First-principles data

We ran SevenNet-0 (machine-learned potential) on Bi2RuTiO6 (space group P4/mmm, tetragonal) and found that its lowest q = 0 optical phonon frequency ν_opt (minus sign if imaginary) is -222.4 cm-1. We ran r2SCAN meta-GGA on AuCuAl2 (space group P3m1) and found that its lowest q = 0 optical phonon frequency ν_opt (minus sign if imaginary) is 70.55 cm-1. When ordered AlTe0.5Se0.375S0.125 (space group P3m1, trigonal) is calculated with PET-OMat-S+D3(BJ) (machine-learned potential), the lowest q = 0 optical phonon frequency ν_opt (minus sign if imaginary) is 13.21 cm-1. When TaMo2 (space group I4/mmm, tetragonal) is calculated with DFT (PBE), the lowest q = 0 optical phonon frequency ν_opt (minus sign if imaginary) is 163.4 cm-1. When half-Heusler ScNiSb (under an applied pressure of 5 GPa) is calculated with DFT (PBEsol), the lowest q = 0 optical phonon frequency ν_opt (minus sign if imaginary) is 219.5 cm-1, the Tr(κL)/3 at 300 K is 19.96 W m⁻¹ K⁻¹ and the lattice thermal conductivity (κxx + κyy + κzz)/3 at 300 K with one isotope per element is 20.70 W m⁻¹ K⁻¹. Measurements on ScNiSb (F-43m) at ambient pressure find a thermal conductivity of 8.1 W/(m K) (295 K, measured total). We ran MACE-MPA-0 (machine-learned potential) on TiTaSi2 (space group P4/mmm, tetragonal) and found that its lowest q = 0 optical phonon frequency ν_opt (minus sign if imaginary) is 69.19 cm-1. We ran r2SCAN meta-GGA on rock salt scandium monosulfide (space group Fm-3m, cubic) ((001) in-plane biaxial strain of +2%) and found that its lowest q = 0 optical phonon frequency ν_opt (minus sign if imaginary) is 276.6 cm-1. We ran DFT (PBE) on AlBP2 (space group P-4m2, tetragonal) ((110) in-plane biaxial strain of -0.75%) and found that its lowest q = 0 optical phonon frequency ν_opt (minus sign if imaginary) is 188.1 cm-1. When rock salt niobium monocarbide (uniaxial strain ∥ [110]: +1.2%) is calculated with MEAM (force field), the lowest q = 0 optical phonon frequency ν_opt (minus sign if imaginary) is 515.3 cm-1. We ran PET-MAD-S 1.6 (machine-learned potential) on GaBNSb (space group Pmm2, orthorhombic) and found that its lowest q = 0 optical phonon frequency ν_opt (minus sign if imaginary) is -45.28 cm-1. We ran r2SCAN meta-GGA on MoNbSi (space group P3m1, trigonal) and found that its lowest q = 0 optical phonon frequency ν_opt (minus sign if imaginary) is 124.5 cm-1. When cubic strontium chloride ((001) in-plane biaxial strain of +3%) is calculated with DFT-LDA, the lowest q = 0 optical phonon frequency ν_opt (minus sign if imaginary) is 143.9 cm-1. When half-Heusler lithium zinc nitride is calculated with DFT-LDA, the lowest q = 0 optical phonon frequency ν_opt (minus sign if imaginary) is 355.4 cm-1. When BaCa2Sb2 (space group P-3m1) is calculated with PET-MAD-S 1.6 (machine-learned potential), the lowest q = 0 optical phonon frequency ν_opt (minus sign if imaginary) is 74.02 cm-1, the Tr(κL)/3 at 300 K is 2.802 W m⁻¹ K⁻¹, the phonon thermal conductivity perpendicular to the c-axis at 300 K is 2.749 W m⁻¹ K⁻¹, the c-axis phonon thermal conductivity κph at T = 300 K is 2.907 W m⁻¹ K⁻¹ and the lattice thermal conductivity (κxx + κyy + κzz)/3 at 300 K with one isotope per element is 2.823 W m⁻¹ K⁻¹. When BaBSiH (space group P3m1, trigonal) is calculated with DFT (PBEsol), the lowest q = 0 optical phonon frequency ν_opt (minus sign if imaginary) is 174.3 cm-1. When hcp rhenium (space group P63/mmc, hexagonal) ((10-10) in-plane biaxial strain of +1.5%) is calculated with EAM (force field), the lowest q = 0 optical phonon frequency ν_opt (minus sign if imaginary) is 121.7 cm-1.